DFT results

Ti3C2O (space group C2/m), (010) surface, 9.1 Å film by HISS (remark: doubtful: it includes the strain energy of another functional's geometry) → surface formation energy 2.74 J/m^2
Fe6BP (space group C2, monoclinic) by r²SCAN → average QTAIM atomic volume of Fe 10.4 Å^3, average QTAIM atomic volume of B 9.2 Å^3, average QTAIM atomic volume of P 13.7 Å^3
LaNaO2 (space group R-3m) by DD-r2SCANH → computed E_g^dir 4.505 eV
Co2Sc2Se5 (space group I4/mmm) by r2SCAN+rVV10 → theoretical density 5.65 g/cm^3, decomposition energy ΔE_d (compound minus competing phases) 329 meV/atom, E_coh 4.45 eV/atom, DOS(E_F) 0.29 per eV per atom
Cu3AsSe4 (space group Pmn21, orthorhombic) by r²SCAN → enthalpy of formation -0.19 eV/atom [experimental value: Cu3AsSe4 (I-42m): formation enthalpy = -146.3 kJ/mol (powder, 298 K, EMF)]
Sr2Pt4GaAl3 (space group P-4m2) by r²SCAN → elastic modulus c11 146 GPa, elastic modulus c12 71.7 GPa, elastic modulus c13 94.2 GPa, elastic modulus c33 139 GPa, elastic modulus c44 37.2 GPa, elastic modulus c66 4.2 GPa
ordered inverse spinel Mg2SnO4 (space group P4122, tetragonal) by r²SCAN → highest polar longitudinal optical phonon frequency 718 cm^-1
Pb5MgSe3S3 (space group P4/mmm, tetragonal) by PET-MAD-S 1.6 (machine-learned potential) (remark: without LO-TO splitting) → top zone-centre optical mode 257 cm^-1
strontium palladium germanide Sr2Pd3Ge (space group R-3m, rhombohedral) by r²SCAN → absorptive part of the interband relative permittivity at 0.5 eV 39, absorptive part of the interband relative permittivity at 0.75 eV 45, absorptive part of the interband relative permittivity at 1 eV 42, absorptive part of the interband relative permittivity at 1.25 eV 24, absorptive part of the interband relative permittivity at 1.5 eV 16, absorptive part of the interband relative permittivity at 2 eV 13
bilayer MnSb2F12 by r2SCAN+rVV10 → ideal work of separation 0.281 J/m^2, interlayer sliding stiffness 27.8 GPa/nm, vertical gap between the layers' outermost atomic centres 0.767 Å
RePtS2Se2 (space group Pm, monoclinic) by vdW-DF-cx → density of states within about 0.2 eV of the Fermi energy 0.570 states/eV per atom
Ca7H12At2 (space group P-6, hexagonal) by r²SCAN → electron density-of-states effective mass 3.0 mₑ, electron effective density of states (Nc) at 300 K 1.3e+20 cm^-3, CB1–CB2 separation 0.12 eV, hole effective mass m_h* 1.6 mₑ, hole density-of-states effective mass 2.5 mₑ, VB effective density of states at 300 K 9.7e+19 cm^-3
CoMnO3 (space group R-3) by r²SCAN → V/N 9.5 Å3/atom
Zr3CN (space group R32, rhombohedral) by PBEsol → lowest ω_opt(Γ) (< 0 if imaginary) 136.1 cm^-1, 300 K lattice-scattering resistivity in the basal plane 96.45 μΩ·cm, c-axis ρ_e-ph at 300 K 71.74 μΩ·cm, electron-phonon mass enhancement parameter λ 0.767, electron mean free path at 300 K 1.912 nm
barium strontium cadmium sulfide Ba2SrCdS4 (space group Cmmm, orthorhombic) by PBEsol → computed E_g^dir 1.291 eV
ZnInGeAs3 (space group Cm, monoclinic), Zn antisite on the In site (Zn_{In}) by a hydrogen-like model (on r2SCAN+rVV10's band mass) (remark: a hydrogen-like estimate) → HSE06 acceptor ionisation energy of the defect, measured from the top of the valence band 0.05 eV, HSE06 trap depth of the deepest defect level, relative to the nearest band edge 0.05 eV
LN-type ZnSnO3 by PBEsol → net magnetization 0.00 μB per atom
In6TeO12 (space group R-3, rhombohedral) by r²SCAN → phonon cut-off frequency ν_max 726 cm^-1, first moment of the normalized phonon density of states 345 cm^-1, θ_D (from mean phonon frequency) 662 K, width of the widest forbidden frequency range between phonon bands 13 cm^-1, ZPE 64.2 meV/atom, specific heat at constant volume at 298 K 0.364 J/g·K
NbON (space group C2/m, monoclinic) by r²SCAN → distance to the convex hull 58 meV/atom, E_coh 6.62 eV/atom, theoretical density 5.03 g/cm^3
intermetallic SrAg3Ga2 (space group P6/mmm, hexagonal) by PBEsol → electron-phonon resistivity at 300 K 25.0 μΩ·cm
lanthanum silver zinc arsenide LaAgZnAs2 (space group P3m1, trigonal) by PBEsol → lowest ω_opt(Γ) (< 0 if imaginary) 54.95 cm^-1
lanthanum bismuth oxide La3BiO7 (space group Cmcm, orthorhombic) by r²SCAN → √⟨u_a²⟩ of La at 298 K 0.077 Å, rms displacement of La along the b axis at 298 K 0.070 Å, 298 K rms displacement ⟨u_c²⟩^(1/2) of lanthanum atoms 0.069 Å, √⟨u_a²⟩ of Bi at 298 K 0.061 Å, rms displacement of Bi along the b axis at 298 K 0.057 Å, 298 K rms displacement ⟨u_c²⟩^(1/2) of bismuth atoms 0.056 Å
V3Ge/CdTe(001) stack by r2SCAN with HSE06 band edges (remark: this method failed its lab check) → E_c − E_F at the interface 0.59 eV, E_F − E_v at the interface 0.65 eV
aluminum zirconium nitride AlZr4N3 (space group P63/mmc, hexagonal) by HSE06 → computed energy band gap 0.00 eV
X2-Lu2SiO5, Lu self-interstitial (Lu_{i}), growth conditions most conducive to defect formation by r2SCAN with HSE06 band edges → energy of defect formation with the Fermi level at the gap centre 2.33 eV
strontium lanthanum bismuth nitride Sr2La4Bi3N2 (space group I4/mmm, tetragonal) by r2SCAN+rVV10 → bismuth 6p occupation number per atom 4.1, normalized first moment of the occupied Bi 6p projected density of states about E_F -2.11 eV, nitrogen 2p occupation number per atom 4.0, normalized first moment of the occupied N 2p projected density of states about E_F -2.53 eV
Y6RhAl2 (space group P-62m) by r²SCAN → μ_0M_s 0.12 T, spin polarization of the density of states at the Fermi level 36 %
iron silicide FeSi (space group Pm-3m, cubic), +1% (110) biaxial strain by TM → energy relative to the unstrained structure 2.789 meV/atom, mean biaxial stress (tension positive) 4.357 GPa
intermetallic Ta2Pd3Pt2 (space group C2/m, monoclinic) by r²SCAN → elastic modulus c44 133 GPa, elastic modulus c55 90.5 GPa, elastic modulus c66 121 GPa, elastic modulus c15 -21.5 GPa, elastic modulus c25 4.6 GPa, elastic modulus c35 7.7 GPa
Pr4Mn2As5 (space group P-3m1) by r²SCAN (remark: 4f moments left out) → logarithmic volume derivative of the magnetic moment 0.36, bulk modulus 73.0 GPa
Ru2AsP3 (space group Pm) by r²SCAN → highest polar longitudinal optical phonon frequency 485 cm^-1
indium gallium phosphide InGa5P6 (space group P3m1, trigonal) by GFN1-xTB (tight binding) → lowest ω_opt(Γ) (< 0 if imaginary) 39.69 cm^-1